Q: What does GGA-PBEsol give for CoPt5 (space group P4/mmm) (on the lattice of CoAu5)?
A: The average nearest-neighbour interatomic distance is 2.769 Å and the avg. NN distance at the Pt site (12 neighbors) is 2.844 Å.

Q: What does r2SCAN meta-GGA give for tetragonal Eu₂Sc₂Sn₂O (space group I4/mmm)?
A: The reflectivity at 450 nm is 37 %, the reflectivity at 550 nm is 42 %, the reflectivity at 633 nm is 41 % and the reflectivity at 650 nm is 43 %.

Q: What does revPBE0 give for orthorhombic Ge₂N₂O (space group Cmc2₁) (+2% uniaxial strain along [010])?
A: The calculated band gap Eg is 5.22 eV.

Q: What does AM05 give for cubic Cr₃Ir (space group Pm-3n) (+3% biaxial strain in the (001) plane)?
A: The electronic DOS in a window of about ±0.2 eV centered on the Fermi energy is 1.533 states/eV per atom, the E_strain is 35.14 meV atom⁻¹ and the mean in-plane normal stress in the tension-positive convention is 14.60 GPa.

Task: estimate the r²SCAN+rVV10 result for tetragonal Ba₂Ag₃ZnSb₄ (space group P-4m2).
Answer: average Bader volume of Ba 27.8 Å³, average Bader volume of Ag 22.4 Å³, average Bader volume of Zn 18.2 Å³ and average Bader volume of Sb 31.4 Å³

Task: estimate the HSE06 hybrid DFT result for hexagonal YPdP (space group P6₃/mmc) (remark: doubtful).
Answer: electronic DOS in a window of about ±0.2 eV centered on the Fermi energy 0.270 states/eV per atom

Q: What does r2SCAN meta-GGA give for tetragonal MgHf₂Rh₃ (space group P4/mmm)?
A: The formation enthalpy is -0.90 eV per atom.

Q: What does r2SCAN meta-GGA give for YIrAl5 (space group P4/mmm)?
A: The avg. Im ε_inter for λ from 800 to 2500 nm is 23.

Task: estimate the MACE-MPA-0 (machine-learned potential) result for cubic Dy₆Al₂O (space group Fm-3m).
Answer: cell volume per atom 24.7 Å³/atom

Task: estimate the r2SCAN meta-GGA result for tetragonal Ba₃Ti₂O₆ (space group I4/mmm).
Answer: electron-phonon interaction constant λel-ph 0.30, partial λ of the lowest three phonon branches relative to λ_tot 7 %, superconducting transition temperature 0.00 K, anisotropic superconducting transition temperature 0.00 K, γ (with electron-phonon mass enhancement) 7.7 mJ/(K² mol of formula units) and density of states at the Fermi level for both spins 0.23 per eV per atom

Task: estimate the r2SCAN meta-GGA result for tetragonal TiRhIrGe (space group I-4m2).
Answer: calculated band gap with SOC 0.00 eV

Task: estimate the r²SCAN+rVV10 result for Ag in an interstitial position (Agᵢ) in tetragonal HgScInSnS₆ (space group I4₁md) (remark: may include the filling of a band).
Answer: binding energy Eb of one inserted Ag atom 0.10 eV

Task: estimate the r2SCAN meta-GGA result for monoclinic VP₄ (space group C2/c).
Answer: density ρ 3.56 g/cm3

Task: estimate the HSE06 hybrid DFT result for S substituting for N (S_N) in monoclinic RbC₄N₅ (space group P2₁/c) (site 4e at 0.12 0.63 0.91).
Answer: (0/+1) level relative to the valence band maximum 3.09 eV and (0/+1) level's depth below the conduction band minimum 1.91 eV

Task: estimate the TASK result for MgAg2SiTe3S (space group P1).
Answer: me* 0.41 m_e

Q: What does r²SCAN + SOC give for orthorhombic SrMg₂O₃ (space group Immm)?
A: The r2SCAN band gap with spin-orbit coupling is 4.09 eV.

Q: What does r2SCAN meta-GGA give for orthorhombic Cu₂ZnZrS₄ (space group Pmn2₁)?
A: The cell volume per atom is 19.9 Å³/atom.

Q: What does PBEsol ΔSCF, scaled to measurement give for tetragonal SrCa₂AlO₄F (space group I4/mcm)?
A: The estimated position of the lowest-energy 4f–5d absorption of trivalent cerium is 3.14 eV.

Task: estimate the r²SCAN and r²SCAN+rVV10 result for orthorhombic Ga₂Se₃.
Answer: high-frequency dielectric constant ε∞ 6.97, ε0 − ε∞ 3.32, refr. index 2.64, linear birefringence 0.035, optical reflectivity at photon energies below Eg 0.203 and electronic contribution to the polarizability 19.6 Å³ per formula unit
Measurements on Ga2Se3 (F-43m) find a refractive index of 2.7 (Wemple-DiDomenico fit to the index from reflectance below the gap). Measurements on Ga2Se3 (phase not stated) find an electronic permittivity of 8.9.

Task: estimate the r²SCAN with HSE06 band edges result for Ni substituting for Be (Ni_Be) in clinobarylite (BaBe₂Si₂O₇).
Answer: (+1/+2) level's depth below the conduction band minimum 7.57 eV, (0/+1) level relative to the valence band maximum 2.14 eV, (0/+1) level's depth below the conduction band minimum 5.50 eV, (-1/0) level relative to the valence band maximum 5.02 eV and (-1/0) level's depth below the conduction band minimum 2.61 eV

Q: What does r2SCAN meta-GGA give for monoclinic Ni₈PdPt₆ (space group C2/m)?
A: The plasma frequency is 4.48 eV, the r.m.s. Fermi speed is 3.39 ×10⁵ m/s, the ρ0 × λ is 11.0 ×10⁻¹⁶ Ω m², the minimum plasma frequency is 4.20 eV, the maximum plasma frequency is 4.85 eV and the resistivity × MFP along the best axis is 9.52 ×10⁻¹⁶ Ω m².

Task: estimate the r2SCAN meta-GGA result for orthorhombic Au₄Si (space group C222₁).
Answer: DOS(EF) 0.099 per eV per atom

Q: What does r2SCAN meta-GGA give for a neutral vacancy on the Bi sublattice (V_Bi) in orthorhombic NiBi (space group Cmcm) (Bi-rich)?
A: The defect formation energy without geometry optimisation is 1.73 eV.

Q: What does r2SCAN meta-GGA give for InTi4N3 (space group P63/mmc)?
A: The net spin moment is 0.00 μ_B/atom.

Q: What does r2SCAN meta-GGA give for TiV2Ru3 (space group P4/mmm)?
A: The abs(CQ) for V is 0.559 MHz and the highest ν_NQR(V) is 0.120 MHz.

Q: What does r²SCAN with HSE06 band edges give for a vacancy on the Se sublattice (V_Se) in orthorhombic ordered MgSe₀.₈S₀.₂ (space group Immm) (site 4j at 0.5 0 0.3) (remark: further charges may be stable)?
A: The number of unpaired spins in charge state +2 is 0.00, the number of unpaired spins in charge state +1 is 1 and the number of unpaired spins in charge state 0 is 0.00.

Q: What does r²SCAN with HSE06 band edges give for O on F's site in RbZnBe3F9 (space group P-6c2) (site 6k at 0.42 0.28 0.25, in the growth that favours it most)?
A: The energy of defect formation with the Fermi level at the gap centre is 1.91 eV.

Task: estimate the r²SCAN+U result for trigonal Mn₄Ta₂O₉ (space group P-3c1).
Answer: G-modulus 56.0 GPa, Young's modulus E 150 GPa, transverse contraction ratio 0.34, density ρ 6.84 g/cm3, inverse volume compressibility 158 GPa and A^U 0.36
As measured, Mn4Ta2O9 (P-3c1) has a density of 6.81 g/cm³ (hexagonal, Mn4Nb2O9 type, X-ray density) and a bulk modulus of 153.3 GPa (powder, high-pressure synchrotron XRD).

Q: What does r²SCAN+D3(BJ) give for trigonal TaWTi₂S₈ (space group P3m1)?
A: The density ρ is 5.230 g/cm3, the average nearest-neighbour interatomic distance is 2.431 Å, the unit cell dimension a is 3.282 Å, the lattice constant c is 24.41 Å and the avg. NN distance at the Ti site (6 neighbors) is 2.420 Å.

Q: What does HSE06 hybrid DFT give for ZnPb3Se2Te2 (space group R3m)?
A: The formation enthalpy is -0.47 eV per atom.

Q: What does r²SCAN+rVV10 give for monoclinic C₁₂H₂₄HgI₂O₆ (space group C2/m)?
A: The formation enthalpy is -0.34 eV per atom.

Q: What does SCC-DFTB (tight binding) give for orthorhombic Ag₅Si (space group Amm2) (+2% uniaxial strain along [100])?
A: The electronic DOS in a window of about ±0.2 eV centered on the Fermi energy is 0.385 states/eV per atom, the E_strain is 2.237 meV atom⁻¹ and the uniaxial stress (tension positive) is 1.892 GPa.